Simulation summary

Calculations on SnIBr (Pnma) with r2SCAN+rVV10 yield a heat of formation of -0.69 eV/atom.

With PBEsol with the coupling to phonons, we obtain for ZnZr (Pm-3m) an electronic heat capacity coefficient γ_el of 0.91 mJ/(mol K²).

With r²SCAN, we obtain for a neutral vacant silicon site (Va_Si) in BeLiSi3N5 (P21) a change in total cell magnetization due to one vacancy of 0.00 μB.

With r2SCAN+D4, we obtain for PSF3 (Pnma) a wavenumber of the strongest IR band of 949 1/cm, a maximum IR mode intensity of 501 km/mol per formula unit, a total integrated infrared absorption intensity per unit volume of 13.84 km/mol per Å³ and a frequency of the highest optical mode at q = 0 neglecting LO–TO splitting of 1011 1/cm.

Calculations on LaC2 (I4/mmm) (at the lattice parameters of YC2) with GGA-PBEsol (remark: without LO-TO splitting) yield a top zone-centre optical mode of 1747 1/cm.

With r²SCAN, we obtain for MgO a mean atomic volume of 9.2 Å^3/atom. Measurements on MgO (Fm-3m) find a volume of 9.33 Å³/atom (298 K, diffraction).

With GGA-PBEsol, we obtain for SrZn4Al (Cmmm) a heat of formation of -0.23 eV/atom.

Calculations on NaCl-type NaH with r2SCAN+rVV10 yield a volumetric mass density of 1.46 g/cm3, a formation energy with respect to competing phases of -298 meV atom⁻¹ and an E_coh per atom of 2.03 eV/atom. In experiments on it, the density is 1.363 g/cm³ (X-ray density) and the cohesive energy is 91.8 kcal/mol (298 K).